DFT results

| crystal | space group | case | method | remark | result | observed |
|---|---|---|---|---|---|---|
| NbO5Ta | Cc, no. 9 | evaluated at temperature T = 300 K | r²SCAN | - | lattice thermal conductivity along the a axis 3.5 W/(m K); lattice thermal conductivity along the b axis 2.6 W/(m K); LTC along the c-axis 2.2 W/(m K) | - |
| Bi2MnSnO6 | R3 | - | r2SCAN+U | - | bulk modulus 89 GPa | - |
| Be4O3Se | P-43m, no. 215 | - | r²SCAN | - | crystal density 3.691 g cm⁻³; mean NN distance 1.787 Å; lattice constant a 4.186 Å; mean nearest-neighbour (NN) distance of selenium for a coordination number of 4 2.022 Å; mean nearest-neighbour (NN) distance of oxygen for a coordination number of 4 1.754 Å | - |
| Hf5Sb3 | Pnma, no. 62 | - | r²SCAN | - | cell volume per atom 22 Å3/atom | - |
| Cu2La | P6/mmm, no. 191 | - | RPBE | - | cell volume per atom 22 Å3/atom | volume 20.76 Å³/atom (diffraction) |
| Ca5Ge3O11 | P-1, no. 2 | (010) facet, outermost layer 2 O (out of GeO2), subsurface Ca, Ge (out of GeO2) and O | r²SCAN | - | ESS − EV (filled surface states) 0.19 eV; empty surface state depth below EC 0.13 eV; mean tensile surface stress (τ11 + τ22)/2 0.6 N/m | - |
| AgCuSc2Se4 | I-42m, no. 121 | - | r²SCAN | - | minimum optical phonon frequency ω_min at the Γ point (imaginary modes negative) 26.71 cm⁻¹; mean electronic dielectric constant ε∞ 7.196; direction-averaged n(0) 2.682 | - |
| Ag3Ga4PdSr2 | P-4m2, no. 115 | - | HSE06 | - | density of electronic states g(E) within roughly 0.4 eV on either side of the Fermi level 0.427 states/eV per atom | - |
| La3FeAl3Si2 | P-62m | (10-10) surface, 6.1 Å film | r²SCAN | - | magnetic moment per atom 0.3 μ_B/atom | - |
| Zr5C4N | R-3m | (0001) surface, ending in half a plane of N over Zr | r²SCAN | - | vertical relaxation of surface nitrogen (negative towards the centre of the slab) -0.36 Å | - |
| Zr5CBi3 | P63/mcm | - | r²SCAN | - | average Bader charge of Zr 1.27 e; average Bader charge of C -2.05 e; average Bader charge of Bi -1.43 e | - |
| Li2Ag2Au2InAl | P-4m2 | - | r²SCAN | - | unscreened Drude plasma energy 7.73 eV; unscreened plasma energy (minimum over polarisation directions) 7.64 eV; localised surface plasmon Q factor (−ε1/ε2) for 633 nm light 2.1; absorptance averaged over the solar spectrum in the opaque limit 21 %; T_vis of a 10 nm film 44 %; spectral width of the hyperbolic regime 0.00 eV | - |
| AlInN3Sc | P3m1, no. 156 | - | WC | - | me* 0.53 m_0 | - |
| BOS | P1, no. 1 | - | r2SCAN with spin–orbit coupling | - | hole-band spin splitting 0.00 meV; conduction-band spin splitting Δc 1 meV | - |
| Pd3Pt | Pmm2, no. 25 | - | HSE06 | - | calculated energy gap 0.0 eV | - |
| 35.1Ta2O5–25.7ZnO–23TiO2–16.2GeO2 glass (mol%) | - | - | r2SCAN+rVV10 | a learned potential made the glass | volumetric mass density 6.55 g cm⁻³ | - |